Formula; Symmetry; System; measured; Theory; Remark; Result
S2O5F2; P-421c, tetragonal; -; -; r2SCAN+rVV10; -; enthalpy of formation -1.45 eV atom⁻¹
ZrPt2S5Se; P3m1; -; -; r2SCAN+D3(BJ); -; enthalpy of formation -0.95 eV atom⁻¹
chalcopyrite CuInS2; -; neutral sulfur vacancy (V(S)), S-rich; -; r2SCAN; -; "unrelaxed defect formation energy 3.39 eV; Δμ_tot 0.0 μ_B"
MgZnS2; P-4m2, tetragonal; -; -; AMSET without the carriers' screening of phonons (r2SCAN's bands fitted to HSE06's, with spin-orbit coupling); -; "p-type carrier mobility at room temperature computed with AMSET 16 cm2/V·s; AMSET power factor S²σ at optimal hole doping at room temperature 7.3 μW/(cm K²); thermoelectric power from AMSET for 10¹⁹ holes/cm³ at room temperature 387 μV/K; maximum p-type thermoelectric figure of merit at room temperature (assumed κL) 0.16; second-best-axis μp at room temperature computed with AMSET 17 cm2/V·s; Fröhlich scattering rate for holes in the pristine material at room temperature 72.4 per ps"
HfZrTiPd4As4; Pm, monoclinic; -; -; HSE06 + SOC; -; "Seebeck coefficient at zero doping and T = 300 K 3 μV/K; Seebeck coefficient at zero doping and T = 600 K 6 μV/K; Seebeck coefficient at zero doping and T = 900 K 11 μV/K"
RbLiS; P4/nmm, tetragonal; conduction electrons; -; r2SCAN + SOC; -; "900 K Seebeck coefficient when doped to 1e+18 carriers per cubic centimeter -510 μV/K; 900 K Seebeck coefficient when doped to 1e+19 carriers per cubic centimeter -315 μV/K; 900 K Seebeck coefficient when doped to 1e+20 carriers per cubic centimeter -142 μV/K"
Li2PtO2; Immm, orthorhombic; -; -; RPA on RPBE's orbitals, for r2SCAN's lowest face; -; γ_RPA 0.71 J m⁻²
scheelite-type YVO4; -; at 600 K; -; r2SCAN; -; "κL ∥ a (within one 100 nm grain) 3.5 W/(m K); single-grain lattice thermal conductivity κl (b axis, 100 nm grain) 3.5 W/(m K); lattice thermal conductivity along the c axis within a single 100 nm grain 3.0 W/(m K)"
SrMgP2O7; P21/c, monoclinic; -; -; r2SCAN; -; "distance between the nearest phosphorus and oxygen atoms 1.51 Å; distance between the nearest magnesium and oxygen atoms 1.98 Å; distance between the nearest strontium and oxygen atoms 2.52 Å"
Ti2TaAl9; Fmmm, orthorhombic; -; -; PBEsol; -; compression modulus 121 GPa
CuPdSbS3; P212121, orthorhombic; antimony vacancy (V(Sb)); -; r2SCAN with HSE06 band edges; further charges may be stable; "ZPL energy for electron capture by the +1 charge state 0.84 eV; dFC (electron capture, initial charge state +1) 0.52 eV"
marcasite FeTe2; Pnnm, orthorhombic; -; -; r2SCAN; without LO-TO splitting; highest Γ-point phonon frequency 270 cm-1
Co3TeO8; P1, triclinic; -; -; HSE06; -; computed electronic band gap 1.22 eV
NbOCl3; P-421m, tetragonal; conduction electrons; -; r2SCAN + SOC; The electrons are so heavy that they may hop rather than move in bands, which the calculation assumes; "900 K Seebeck coefficient when doped to 1e+18 carriers per cubic centimeter -902 μV/K; 900 K Seebeck coefficient when doped to 1e+19 carriers per cubic centimeter -705 μV/K; 900 K Seebeck coefficient when doped to 1e+20 carriers per cubic centimeter -507 μV/K; 900 K Seebeck coefficient when doped to 1e+21 carriers per cubic centimeter -310 μV/K"
Sc2Co; I4/mcm, tetragonal; -; -; r2SCAN; -; "ρ_calc 4.40 g/cm^3; energy relative to competing phases 63 meV per atom; D(EF) 0.97 per eV per atom"
Cs2UCl2F4; C2/m, monoclinic; -; -; r2SCAN+U; -; "occupation n_3p per Cl atom 5.6; centre of gravity of the occupied Cl 3p states with respect to the top of the valence band -2.73 eV; occupation n_2p per F atom 5.5; centre of gravity of the occupied F 2p states with respect to the top of the valence band -4.63 eV"
BaMg5Al2; Immm, orthorhombic; -; -; r2SCAN; -; "free-carrier plasma energy without interband screening 4.26 eV; minimum principal-axis bare plasma energy ħω_p,min 4.08 eV; ħω of the lowest plasmon 10.59 eV; localized surface plasmon resonance quality factor −ε1/ε2 at 633 nm 0.24; solar absorptance of an opaque sample 36 %; luminous transmittance T_lum for a 10 nm thin film 16 %"
Cs2Pt3PaO12; R-3m, rhombohedral; -; -; HSE06; -; "highest Pt on-site moment magnitude within atom-centered spheres 0.41 μ_B; highest O on-site moment magnitude within atom-centered spheres 0.36 μ_B"
Na3Tm2InSe6; C2/m, monoclinic; zirconium on the thulium site (Zr(Tm)), in the growth that favours it most; -; r2SCAN+rVV10 with HSE06 band edges; further charges may be stable; formation energy at the VBM for charge state +1 -1.45 eV
alpha-BeH2; Ibam, orthorhombic; -; -; optB86b-vdW; -; compression modulus 27 GPa
Al4Hf2ZrC6; R3m, rhombohedral; tin on the aluminum site (Sn(Al)) (site 3 of 4), 1 in 16; -; vdW-DF-cx; doubtful: it includes the strain energy of another functional's geometry; substitutional energy 1.95 eV
Rh2In5; C2/m, monoclinic; -; -; r2SCAN; -; elastic constant C46 4.3 GPa
LiAgC2; P-6m2, hexagonal; +1.5% biaxial strain in the (0001) plane; -; HSE06+BSE; -; "lowest direct exciton binding energy 0.454 eV; lowest optically allowed excitonic transition energy 2.974 eV; n at 589 nm including e–h interaction 2.389"
P42/mnm ZnF2 (110) deposited on P42/mnm SnO2 (110); -; -; -; r2SCAN+rVV10; -; "interface separation energy 2.17 J m⁻²; minimum distance across the interface d_min 1.94 Å; interfacial dipole shift -0.0470 eV"
BaAgInSe3; P21/m, monoclinic; -; -; HSE06 + SOC; -; "intrinsic electrical conductivity in the most conductive direction divided by the relaxation time at 900 K 0.0024 ×10¹⁸ per Ω m s; undoped electrical conductivity over relaxation time along the second principal axis at 900 K 0.0014 ×10¹⁸ per Ω m s; lowest principal conductivity over scattering time at 900 K without doping 0.0010 ×10¹⁸ per Ω m s"
K2MgI2Br2; C2/m; -; -; r2SCAN+rVV10; -; "ΔE_hull 65 meV per atom; cohesive energy Ec 3.00 eV atom⁻¹; ρ_calc 3.49 g/cm^3; heat of formation with spin-orbit effects included -1.626 eV atom⁻¹"
K2TcI6; P21/c, monoclinic; -; -; r2SCAN+rVV10; -; "DOS effective mass md* of the conduction band 2.4 m₀; conduction band effective density of states Nc at room temperature 9.4e+19 cm⁻³; spacing of the two lowest conduction bands in the spin channel of the CBM 0.06 eV; hole mass 3.2 m₀; effective hole mass for density of states calculations 6.5 m₀; Nv at room temperature 4.2e+20 cm⁻³"
NbON; Pca21; -; NbON (P21/c): band gap = 2.1 eV (film); HSE06; -; computed electronic band gap 2.32 eV
NiCl2; P63mc, hexagonal; two-dimensional structure, 1 layer; -; r2SCAN+rVV10+SOC; doubtful; electron effective mass m* 1.40 m₀
La4RuSe2S; P2/m, monoclinic; -; -; r2SCAN+rVV10; -; "La 5d contribution to N(EF) in states per eV per La atom 1.03; La 4f contribution to N(EF) in states per eV per La atom 0.11; Ru 4d contribution to N(EF) in states per eV per Ru atom 0.32; Se 4p contribution to N(EF) in states per eV per Se atom 0.074; S 3p contribution to N(EF) in states per eV per S atom 0.074"
zinc-blende BePo; F-43m; -; -; HSE06; -; computed electronic band gap 2.24 eV
WAlO4; C2/m, monoclinic; +0.5% biaxial strain in the (010) plane; unstrained WAlO4 (C2/m): volume = 9.78 Å³/atom (diffraction); PET-OMat-S+D3(BJ) (machine-learned potential); doubtful; mean atomic volume 10.5 A^3/atom